Computed values

PBEsol run on rhombohedral Sb [R-3m] finished: bulk modulus B_0 = 45 GPa; vs lab value: bulk modulus 38.3 GPa (measurement temperature between 1 and 300 K)
r2SCAN run on Na2Sb [#189] finished: lowest principal plasma energy = 0.46 eV, solar absorptance of a flat surface = 56 %, −ε′/ε″ (555 nm) = 0.00, reflectance (555 nm) = 49 %, reflectivity difference ΔR between polarisations at λ = 555 nm = 60 points
r2SCAN+rVV10 run on ThCu2As2 [P-3m1], (01-11) surface finished: surface energy per unit area = 0.8 J/m^2
PBEsol run on wurtzite ZnTe [#186], +2.4% uniaxial deformation along [0001], cell otherwise fixed finished: strain energy per atom = 4.310 meV/atom, uniaxial stress (tension positive) = 2.307 GPa
LDA run on Pd, +0.75% equibiaxial strain in (001) finished: DOS near E_F (about ±0.2 eV) = 2.141 states/eV per atom, average electron speed at the Fermi level = 2.969 10⁵ m/s, polarization-averaged intraband plasma energy = 7.486 eV, in-plane Drude plasma frequency = 7.472 eV, ħω_p,c = 7.513 eV, orientation-averaged ρλ product = 3.998 10⁻¹⁶ Ω m²; vs lab value: unstrained Pd (Fm-3m): plasma energy 5.5 eV, plasma energy 6.5 eV (crystalline, Drude range up to 0.16 eV, damping 0.16 eV, optical)
GW (G₀W₀@PBE) run on GeSi3 [P-4m2] finished: theoretical band-gap energy = 0.9 eV
PBEsol+DMFT at 600 K run on KCoO2 [#122], double counting: following, kelvin: 600 finished: relative DMFT spectral weight of the magnetic ions at the poorer gap edge (taken as 0 for no gap or a gap set by a wide band) = 79 %
PBEsol run on MoNbSi [P3m1], on the lattice of TaNbSi finished: phonon-limited basal-plane resistivity at 300 K = 38.80 μΩ·cm, ρ_c (phonon-limited, 300 K) = 45.76 μΩ·cm, electron-phonon interaction constant lambda = 1.277, mean free path of electrons at 300 K = 2.382 nm
r2SCAN run on MoGaSb [#129] finished: formation energy per atom = -0.1 eV atom⁻¹
PBEsol run on ZrTiGe [#160] finished: DOS near E_F (about ±0.2 eV) = 0.500 states/eV per atom, average electron speed at the Fermi level = 2.220 10⁵ m/s, shear modulus (VRH average) = 32.61 GPa, Hill Young's modulus E_H = 88.61 GPa, elastic constant C11 = 119.6 GPa, elastic constant C12 = 92.87 GPa
r2SCAN, harmonic run on CoNiSb2 [#164], element: Sb finished: softest optical mode frequency at the Γ point (r2SCAN, negative for an unstable mode) = 144 cm^-1, r2SCAN maximum zone-center phonon frequency without the nonanalytic correction = 276 cm^-1, ω_min at cell-doubling q-points (r2SCAN, negative if imaginary) = 80 cm^-1, wavenumber of the largest imaginary mode at the r²SCAN level (written as negative, 0 if absent) = 0 cm^-1, highest frequency in the r²SCAN phonon dispersion = 277 cm^-1, phonon DOS centroid (r2SCAN) = 161 cm^-1
PBE+D4 run on TlAlP2 [#160] finished: theoretical band-gap energy = 0.5 eV
r2SCAN+rVV10 run on Sr3SiI2 [Immm] finished: formation energy per atom = -1.2 eV atom⁻¹
PBEsol run on PtCuAl [#44] finished: formation energy per atom = -0.6 eV atom⁻¹
r2SCAN+D4 run on MoO3·H2O [#9] finished: ρ_calc = 3.72 g/cm^3; vs lab value: H2MoO4 (phase not stated): density 3.112 g/cm³
r2SCAN+rVV10 run on P4S5 [P21/m] finished: net magnetization = 0.0 Bohr magnetons per atom
r2SCAN run on B2 LiAg, +2% (110) biaxial strain, out-of-plane dimension fixed finished: DOS near E_F (about ±0.2 eV) = 0.276 states/eV per atom, average electron speed at the Fermi level = 10.74 10⁵ m/s, polarization-averaged intraband plasma energy = 7.537 eV, orientation-averaged ρλ product = 10.14 10⁻¹⁶ Ω m², strain energy per atom = 3.629 meV/atom, ⟨σ_∥⟩ (tension positive) = 1.793 GPa
r2SCAN+rVV10 run on K2Sb2B2O7 [P-3m1] finished: net magnetization = 0.0 Bohr magnetons per atom
LAK run on MgZnTe2 [P-4m2], -4.5% biaxial strain in the (001) plane, other dimensions held finished: strain energy per atom = 42.98 meV/atom, ⟨σ_∥⟩ (tension positive) = -5.108 GPa
r2SCAN run on HgZn(SCN)4 [#82] finished: cell volume per atom = 20 Å³/atom; vs lab value: volume 19.51 Å³/atom (293 K, diffraction)
SevenNet-l3i5 (machine-learned potential) run on B2 CoAl [Pm-3m], -2% uniaxial strain along [001] finished: strain energy per atom = 2.327 meV/atom, uniaxial stress (tension positive) = -3.253 GPa
PET-OMat run on MgNiF4 [#65] finished: (∂P/∂T)_V at 300 K (MLIP) = 3.22 MPa/K
r2SCAN run on β-Y2Si2O7 finished: cell volume per atom = 13 Å³/atom; vs lab value: volume 12.92 Å³/atom (280 K, diffraction)
the Wannier-Mott model (on r2SCAN's masses and permittivity) run on SbSeBr [#62] finished: a_exc (Wannier-Mott) = 10.4 angstrom, exciton binding energy in the hydrogenic Wannier model = 0.086 eV